DFT results

SrCa3Te4 (Pm-3m) by PET-OMAD-S (machine-learned potential) → mean linear thermal expansion coefficient at 300 K 20.74 10⁻⁶/K, mean Grüneisen parameter at 300 K 1.760, heat capacity at constant pressure at 300 K 200.16 J/(mol K), entropy at 298.15 K 335.76 J/(mol K)
cobalt(IV) oxide (CoO2) (Pnnm), double counting: following, kelvin: 600 by PBEsol+DMFT at 600 K → magnetic ions' share of the states at the poorer edge of the gap by DMFT, taken as 0 if there is no gap or a wide band sets it 0.0 %, electronic heat capacity coefficient by DMFT 18.9 mJ/(mol K²)
LiSrPd (P4/nmm) by PET-OMAD, quasi-harmonic to first order, at constant pressure (on a structure that the potential relaxed and DFT didn't) → heat capacity at constant pressure at 300 K by a learned potential 71.7 J/(mol K)
CaMg2In (Fm-3m) by PET-OMat, harmonic, at constant volume, on a structure that the potential relaxed and DFT didn't → harmonic heat capacity at 298 K by a learned potential 95.6 J/(mol K)
NaNi2TeO6 (C2), element: Ni by a learned potential, harmonic, on a structure that the potential relaxed and DFT didn't → ratio of the lowest phonon gap's upper edge to its lower (1 if there is no gap) by a learned potential 1.01, zero-point energy by a learned potential 71.7 meV per atom, vibrational entropy at 298 K by a learned potential 173 J/(mol K), mean frequency of Ni's vibrations by a learned potential 277 cm⁻¹, root-mean-square displacement of Ni along one axis at 298 K by a learned potential 0.074 Å
TcRhGeAs (P21/m) by PET-MAD, harmonic, at constant volume, on a structure that the potential relaxed and DFT didn't → harmonic heat capacity at 298 K by a learned potential 93.2 J/(mol K)
rock-salt YN (Fm-3m) by PBEsol → mean linear thermal expansion coefficient at 300 K 8.221 10⁻⁶/K, mean Grüneisen parameter at 300 K 1.753, heat capacity at constant pressure at 300 K 42.06 J/(mol K), entropy at 298.15 K 41.88 J/(mol K); vs lab value: heat capacity = 39.3 J/(mol K) (298 K), standard entropy = 37.67 J/(mol K) (298 K)
PaHfTc2 (Fm-3m) by PET-OMat, quasi-harmonic to first order, at constant pressure (on a structure that the potential relaxed and DFT didn't) → heat capacity at constant pressure at 300 K by a learned potential 97.6 J/(mol K)
V5S4 (I4/m), double counting: fixed, kelvin: 600 by PBEsol+DMFT at 600 K with a fixed double counting → magnetic ions' share of the states at the poorer edge of the gap by DMFT, taken as 0 if there is no gap or a wide band sets it 0.0 %, electronic heat capacity coefficient by DMFT 18.9 mJ/(mol K²)
antifluorite dilithium selenide (Li2Se) by PBEsol → mean linear thermal expansion coefficient at 300 K 23.22 10⁻⁶/K, mean Grüneisen parameter at 300 K 1.201, heat capacity at constant pressure at 300 K 66.75 J/(mol K), entropy at 298.15 K 75.06 J/(mol K); vs lab value: heat capacity = 71.47 J/(mol K) (298.15 K), standard entropy = 71.2 J/(mol K) (298 K)
ZrScNi4Si4 (Cmmm) by PET-OMAD-S (machine-learned potential) → mean linear thermal expansion coefficient at 300 K 10.41 10⁻⁶/K, mean Grüneisen parameter at 300 K 1.826, heat capacity at constant pressure at 300 K 221.3 J/(mol K), entropy at 298.15 K 246.0 J/(mol K)
CaAl2Si2-type BaMg2As2 (P-3m1) by PBEsol → entropy at 298.15 K 172.20 J/(mol K)
AcSBr (R-3m) by r²SCAN+rVV10, harmonic, at constant volume → harmonic heat capacity at 298 K by r2SCAN 71.7 J/(mol K)
K2NbO3(OH) (Cm) by a learned potential, harmonic, on a structure that the potential relaxed and DFT didn't → ratio of the lowest phonon gap's upper edge to its lower (1 if there is no gap) by a learned potential 1.06, zero-point energy by a learned potential 87.9 meV per atom, vibrational entropy at 298 K by a learned potential 168.0 J/(mol K)
wurtzite beryllium sulphide (BeS) by PBEsol → lowest optical phonon at the zone centre (negative if imaginary) 156.8 cm⁻¹, mean linear thermal expansion coefficient at 300 K 5.785 10⁻⁶/K, thermal expansion coefficient across the c axis at 300 K 6.005 10⁻⁶/K, thermal expansion coefficient along the c axis at 300 K 5.345 10⁻⁶/K, mean Grüneisen parameter at 300 K 0.795, heat capacity at constant pressure at 300 K 36.24 J/(mol K); vs lab value: BeS (F-43m): heat capacity = 34 J/(mol K) (298 K)
TiRuIrAl (F-43m) by PET-OMAD-S (machine-learned potential) → lowest optical phonon at the zone centre (negative if imaginary) 209.7 cm⁻¹, mean linear thermal expansion coefficient at 300 K 7.137 10⁻⁶/K, mean Grüneisen parameter at 300 K 1.752, heat capacity at constant pressure at 300 K 90.56 J/(mol K), entropy at 298.15 K 103.00 J/(mol K)
Ag2TaVO6 (Pc) by a learned potential, harmonic, at constant volume, on a structure that the potential relaxed and DFT didn't → harmonic heat capacity at 298 K by a learned potential 198 J/(mol K)
niobium(II) oxide (NbO) (Pm-3m), at 6 GPa by PBEsol → lowest optical phonon at the zone centre (negative if imaginary) 171.5 cm⁻¹, mean linear thermal expansion coefficient at 300 K 4.168 10⁻⁶/K, mean Grüneisen parameter at 300 K 1.329, heat capacity at constant pressure at 300 K 39.76 J/(mol K), entropy at 298.15 K 38.36 J/(mol K); vs lab value: NbO (Pm-3m) at ambient pressure: linear thermal expansion coefficient = 4.8 10⁻⁶/K (295 to 1123 K, quoted in a table), heat capacity = 41.3 J/(mol K) (300 K), standard entropy = 48.1 J/(mol K) (298 K)
CsHf2N3 (P-3m1) by PBEsol, harmonic → ratio of the lowest phonon gap's upper edge to its lower (1 if there is no gap) by PBEsol 1, zero-point energy by PBEsol 56.8 meV per atom, vibrational entropy at 298 K by PBEsol 148.2 J/(mol K), harmonic heat capacity at 298 K by PBEsol 120.6 J/(mol K)
LiBe2As2 (P-3m1) by PBEsol, harmonic → ratio of the lowest phonon gap's upper edge to its lower (1 if there is no gap) by PBEsol 1.31, zero-point energy by PBEsol 51.9 meV per atom, vibrational entropy at 298 K by PBEsol 124.0 J/(mol K)
Pd2Cu3Cd4In (P4/mmm) by a learned potential, quasi-harmonic to first order, at constant pressure, on a structure that the potential relaxed and DFT didn't → heat capacity at constant pressure at 300 K by a learned potential 251 J/(mol K)
TiTaH3 (P4/nmm), element: H by PET-OMat, harmonic (on a structure that the potential relaxed and DFT didn't) → ratio of the lowest phonon gap's upper edge to its lower (1 if there is no gap) by a learned potential 3.35, zero-point energy by a learned potential 147.1 meV per atom, vibrational entropy at 298 K by a learned potential 67.5 J/(mol K), harmonic heat capacity at 298 K by a learned potential 54.5 J/(mol K), mean frequency of H's vibrations by a learned potential 1198 cm⁻¹, root-mean-square displacement of H along one axis at 298 K by a learned potential 0.138 Å
rock-salt PbTe (Fm-3m) by PET-OMAD-S (machine-learned potential) → mean linear thermal expansion coefficient at 300 K 24.76 10⁻⁶/K, mean Grüneisen parameter at 300 K 2.463, heat capacity at constant pressure at 300 K 52.10 J/(mol K), entropy at 298.15 K 110.48 J/(mol K); vs lab value: linear thermal expansion coefficient = 19.8 10⁻⁶/K (298 K), Grüneisen parameter = 2 (approximate value), heat capacity = 50.5 J/(mol K) (298 K), standard entropy = 110 J/(mol K) (298.15 K, evaluated compilation)
cubic strontium difluoride (SrF2) by PET-OMAD-S (machine-learned potential) → lowest optical phonon at the zone centre (negative if imaginary) 212.5 cm⁻¹, mean linear thermal expansion coefficient at 300 K 18.93 10⁻⁶/K, mean Grüneisen parameter at 300 K 1.762, heat capacity at constant pressure at 300 K 70.20 J/(mol K), entropy at 298.15 K 82.89 J/(mol K); vs lab value: linear thermal expansion coefficient = 19 10⁻⁶/K (300 K), Grüneisen parameter = 1.62 (fluorite, thermal expansion data), heat capacity = 69.9 J/(mol K) (295 K), standard entropy = 82.1 J/(mol K) (298 K)
PrPdZn4 (P-6m2) by PBEsol, harmonic → ratio of the lowest phonon gap's upper edge to its lower (1 if there is no gap) by PBEsol 1, zero-point energy by PBEsol 23.6 meV per atom, vibrational entropy at 298 K by PBEsol 238.8 J/(mol K)
KCuF3 (P4/mbm) by r²SCAN, harmonic → vibrational entropy at 298 K by r2SCAN 144.5 J/(mol K), lowest phonon among the waves that double the cell (negative if imaginary) by r2SCAN 56 cm⁻¹, highest phonon at Γ without the LO shift by r2SCAN 493 cm⁻¹, mean phonon frequency by r2SCAN 221 cm⁻¹, zero-point energy by r2SCAN 41.0 meV per atom, most imaginary phonon (negative, or 0 if there is none) by r2SCAN 0 cm⁻¹
BeSi2O5 (Ccc2) by r²SCAN, harmonic → ratio of the lowest phonon gap's upper edge to its lower (1 if there is no gap) by r2SCAN 1.04, zero-point energy by r2SCAN 106.2 meV per atom, vibrational entropy at 298 K by r2SCAN 99.2 J/(mol K)
Li2MgAu3 (P-3m1), element: Au by a learned potential, harmonic, on a structure that the potential relaxed and DFT didn't → ratio of the lowest phonon gap's upper edge to its lower (1 if there is no gap) by a learned potential 2.74, zero-point energy by a learned potential 36.0 meV per atom, vibrational entropy at 298 K by a learned potential 221.4 J/(mol K), mean frequency of Au's vibrations by a learned potential 65 cm⁻¹, root-mean-square displacement of Au along one axis at 298 K by a learned potential 0.136 Å
YbZnSn (P63mc), element: Zn by r²SCAN, harmonic, at constant volume → harmonic heat capacity at 298 K by r2SCAN 72.9 J/(mol K)
Sc3Cu4Si4 (Immm) by PBEsol, quasi-harmonic to first order, at constant pressure, with the electrons' part, if any → heat capacity at constant pressure at 300 K by PBEsol 251 J/(mol K)
ilmenite-type magnesium metagermanate (MgGeO3), at 12 GPa by PET-OMAD-S (machine-learned potential) → lowest optical phonon at the zone centre (negative if imaginary) 207.2 cm⁻¹, mean linear thermal expansion coefficient at 300 K 5.822 10⁻⁶/K, mean Grüneisen parameter at 300 K 1.273, heat capacity at constant pressure at 300 K 86.30 J/(mol K), entropy at 298.15 K 65.55 J/(mol K); vs lab value: MgGeO3 (R-3) at ambient pressure: linear thermal expansion coefficient = 7.77 10⁻⁶/K (333 K, X-ray powder diffraction); MgGeO3 (phase not stated) at ambient pressure: standard entropy = 70.5 J/(mol K) (298 K)
Zr5Sn3B (P63/mcm) by a learned potential, quasi-harmonic to first order, at constant pressure, on a structure that the potential relaxed and DFT didn't → heat capacity at constant pressure at 300 K by a learned potential 208.8 J/(mol K)